Computed values

Compound, Space group, System, Theory, Remark, Calculated bandgap [eV], expt.
ordered NaIn₀.₅Ga₀.₅Se₂, No. 121, -, GGA-PBEsol, -, 0.73, -
TlCdBiCl₆, No. 149, -, AM05, -, 3.57, -
Sr₂GaNbO₆, No. 87, -, DD-r²SCANH, -, 5.77, "band gap = 3.8 eV (powder, diffuse reflectance)"
Cs₃Na₃PbBr₈, No. 166, -, HSE06, -, 4.42, -
Mn₂TiO₆, No. 12, -, HSE06, -, 3.37, -
C₆H₁₄CuN₂O₆, No. 4, -, HSE06, -, 3.91, -
epsilon-Ag₃Sn, -, "+1.5% uniaxial deformation along [010], cell otherwise fixed", r²SCAN, -, 0.00, "unstrained Ag3Sn (Pmmn): band gap = 0 eV (a metal, no gap)"
RbPmF₄, No. 62, -, HSE06, 4f levels left out, 9.16, -